Computed values

- WSeS (space group P-6m2, hexagonal), F dopant on a Se site (F_Se), optimal growth conditions for forming the defect: r²SCAN+rVV10 with HSE06 band edges (remark: further charges may be stable) formation energy with Fermi level at valence band top (charge +1) 0.78 eV, formation energy with Fermi level at valence band top (charge -1) 3.59 eV
- ZrTiAg2Cu2In2 (space group P-4m2): r2SCAN volume 17.2 Å³/atom
- Rb2TeF7 (space group C2/c, monoclinic): r²SCAN shifted to the HSE06 gap theoretical onset above band gap 0.12 eV, onset of direct absorption at 10 per μm 1.70 eV, direct absorption at 589 nm 0.00 per μm, efficiency of an ideal solar cell 0.5 μm thick by direct absorption 4.2 %
- Cu6TaVS8 (space group P-4m2, tetragonal): r²SCAN+SOC (remark: The undoped crystal's own electrons and holes change the coefficient by 10 μV/K or more up to 10¹⁸ per cm³ at 900 K, and the second set's often at heavier doping and lower temperature too. Those values hang on the gap, and on giving electrons and holes the same relaxation time. r2SCAN usually makes a gap too narrow. HSE06 gives these bands a gap of 2.14 eV) undoped Seebeck coefficient (600 K) 666 μV/K, undoped Seebeck coefficient (900 K) 554 μV/K
- LaZrZn2 (space group P4/mmm, tetragonal): r2SCAN width of hyperbolic range 0.00 eV, mean interband ε2 from 800 to 2500 nm 33
- Cu2InF6 (space group P-1): r²SCAN+U mean Bader charge (Cu) 1.14 e, mean Bader charge (In) 2.21 e, mean Bader charge (F) -0.75 e
- BaSrSn2Se4 (space group P2/m, monoclinic): PBEsol formation energy -1.20 eV/atom
- MgCu4In (space group F-43m, cubic): r2SCAN volume 14.2 Å³/atom
- Sc3Ni7B2 (space group P63/mmc, hexagonal): r2SCAN formation energy -0.55 eV/atom
- Zn2Te3O8 (space group C2/c, monoclinic): GW (G₀W₀@r²SCAN) theoretical least direct gap 5.41 eV, quasiparticle weight at valence top 0.77, quasiparticle weight at conduction bottom 0.82, theoretical band gap with spin-orbit coupling 5.39 eV, theoretical least direct gap with spin-orbit coupling 5.39 eV; vs experimental value: band gap 3.75 eV (single crystal, optical absorption)
- Ni14AlAs (space group P4/mmm, tetragonal): r2SCAN electrons per atom (filled shells, As 4p) 3.7, band centre from the Fermi level (filled shells, As 4p) -5.82 eV
- LiZrCoSn (space group F-43m, cubic): r²SCAN+SOC valence spin splitting 0.00 meV, valence spin splitting coefficient α 0.09 eV Å, conduction spin splitting 0.00 meV, conduction spin splitting coefficient α 0.08 eV Å
- Ir2Pt (space group P-3m1, trigonal): r2SCAN elastic constant (C11) 578 GPa, elastic constant (C12) 235 GPa, elastic constant (C13) 205 GPa, elastic constant (C33) 583 GPa, elastic constant (C44) 149 GPa, elastic constant (C14) -30.0 GPa
- Na2RuO3(010) slab (space group C2/c, monoclinic), top layer Na3RuO4, then 2 O: r2SCAN outer atoms move out from slab middle (Na) 0.09 Å, outer atoms move out from slab middle (Ru) -0.37 Å
- LaMg2NbN4 (space group Pmn21, orthorhombic): r2SCAN highest polar longitudinal frequency 823 cm-1
- BaScZn2 (space group P4/mmm, tetragonal): r2SCAN states at the Fermi level 0.60 per eV per atom
- ZnInGaSe3S (space group P1, triclinic): r²SCAN and r²SCAN+rVV10 electronic permittivity 6.41, ionic permittivity 3.25, refractive index 2.53, birefringence 0.031, reflectance below the gap 0.188, electronic polarisability 26.5 Å³ per formula unit
- Tl2HfBr6 (space group R-3): r²SCAN+rVV10 hole mass (in the ab plane) 1.6 m_e, hole mass (along c) 4.3 m_e
- Hf2TiNbO (space group P4/mmm, tetragonal): r2SCAN states at the Fermi level per eV per atom of its element (Hf 5d) 0.61, states at the Fermi level per eV per atom of its element (Ti 3d) 1.12, states at the Fermi level per eV per atom of its element (Nb 4d) 0.83, states at the Fermi level per eV per atom of its element (O 2p) 0.023
- Zr2CuZn (space group P4/mmm, tetragonal): r2SCAN nearest neighbours (Zr–Cu) 2.85 Å, nearest neighbours (Zr–Zn) 2.85 Å
- V2RhPd2 (space group I4/mmm, tetragonal): r2SCAN largest spin moment within a sphere 0.90 μB
- WAl12 (space group Im-3, cubic): r2SCAN volume 16.5 Å³/atom
- Ir3Cu (space group Pm-3m, cubic): r2SCAN bulk modulus 311 GPa
- La6Ge3S14 (space group P3, trigonal): r2SCAN mean Bader charge (La) 1.96 e, mean Bader charge (Ge) 1.23 e, mean Bader charge (S) -1.10 e
- Li4Ni5O10 (space group P-1, triclinic): r²SCAN+U shifted to the HSE06 gap theoretical onset above band gap 0.17 eV, onset of direct absorption at 10 per μm 2.80 eV, direct absorption at 589 nm 0.00 per μm, efficiency of an ideal solar cell 0.5 μm thick by direct absorption 16.0 %
- YPd4Au3 (space group Pmma): r2SCAN electrons per atom (filled shells, Y 4d) 1.9, band centre from the Fermi level (filled shells, Y 4d) -3.30 eV, electrons per atom (filled shells, Pd 4d) 9.4, band centre from the Fermi level (filled shells, Pd 4d) -2.53 eV, electrons per atom (filled shells, Au 5d) 9.7, band centre from the Fermi level (filled shells, Au 5d) -4.33 eV
- Bi2FeSnO6 (space group P21/c, monoclinic): r²SCAN+U Neel temperature 10 K, mean field temperature 14 K, Curie Weiss temperature -18 K, magnon bandwidth 2.2 meV, fastest magnon speed 1.3 km/s, slowest magnon speed 0.70 km/s
- Ca2Sc2Ge2O (space group I4/mmm, tetragonal): r2SCAN absorption of a small sphere in water (400 to 700 nm) 14 μm²/μm³, absorption of a small sphere in water (700 to 1350 nm) 4.9 μm²/μm³
- C13H12N2O4 (space group P21, monoclinic): r²SCAN+rVV10 electron density of states mass 6.9 m_e, effective density of conduction states at 300 K 4.5e+20 per cm³, distance to the next conduction band 0.00 eV, hole mass 9.6 m_e, hole density of states mass 8.7 m_e, effective density of valence states at 300 K 6.4e+20 per cm³
- NaBr(100) with a MnSb(10-10) overlayer, lattice match 2: r²SCAN+rVV10 shortest distance across 3.55 Å, interface dipole 0.258 eV
- ZrPtZn3 (space group P21/m, monoclinic): r2SCAN absorption of a small sphere in water (400 to 700 nm) 16 μm²/μm³, absorption of a small sphere in water (700 to 1350 nm) 6.0 μm²/μm³
- CoTi(SO4)3 (space group Cc, monoclinic): r²SCAN+U energy above hull 0.0 meV/atom, density 2.83 g/cm³